KEuPSe4 (P21/m): calculated and measured properties

### Band gap
| source | value | notes |
|---|---|---|
| B3LYP | 2.15 eV | calculated |
| r²SCAN | 0.00 eV | calculated |
| GGA-PBE | 0.07 eV | calculated |
| HISS, on the r²SCAN+rVV10 structure | 2.17 eV | calculated |
| DFT-LDA | 0.00 eV | calculated |
| optB88-vdW | 0.00 eV | calculated |
| PBE0 | 2.58 eV | calculated |
| r²SCAN+D3 | 0.06 eV | calculated |
| HSE | 1.55 eV | calculated |
| r²SCAN0, on the r²SCAN+rVV10 structure | 2.56 eV | calculated |
| GGA-PBEsol | 0.00 eV | calculated |
| revPBE+D3 | 0.00 eV | calculated |
| r²SCAN+U, with Eu²⁺ and U = 5 eV, on the r²SCAN+rVV10 structure | 1.40 eV | calculated |
| HSE06+D3 | 1.85 eV | calculated |
| lab | 1.88 eV | - |

### Volume
| source | value | notes |
|---|---|---|
| HSE06+D3 | 27.51 Å³/atom | calculated |
| rev-vdW-DF2 | 28.4 Å³/atom | calculated |
| DFT-LDA | 26.33 Å³/atom | calculated |
| revPBE+D3 | 27.37 Å³/atom | calculated |
| PBE0 | 30.97 Å³/atom | calculated |
| HSEsol | 29.23 Å³/atom | calculated |
| LAK | 30.23 Å³/atom | calculated |
| optB86b-vdW | 28.7 Å³/atom | calculated |
| GGA-PBE | 30.52 Å³/atom | calculated |
| HSE | 31.03 Å³/atom | calculated |
| GGA-PBEsol | 28.1 Å³/atom | calculated |
| rVV10 | 29.22 Å³/atom | calculated |
| r²SCAN | 29.54 Å³/atom | calculated |
| RPBE | 33.37 Å³/atom | calculated |
| lab | 29.30 Å³/atom | 173 K, diffraction |